Computed values

With r²SCAN, we obtain for marcasite-type OsSb2 a formation energy of -0.06 eV per atom. In the lab, it shows a formation enthalpy of -22.2 kJ/mol, or -0.0767 eV/atom (powder, high-temperature direct synthesis calorimetry).

Calculations on FeRb4S4 in P42/nmc, #137 with r2SCAN+rVV10 yield a magnetic moment of 0.44 μB per atom.

Calculations on Mg2IrH5 in I4mm with r²SCAN yield a calculated least direct gap with spin-orbit coupling of 2.44 eV.

With MS2, we obtain for YNiSi3 in Cmmm a longitudinal speed of sound of 7.27 km/s, a transverse speed of sound of 4.39 km/s and a Debye temperature of 571 K. When it is measured, the Debye temperature is 466 K (orthorhombic Cmmm, single crystal, calorimetric, thermal relaxation calorimetry).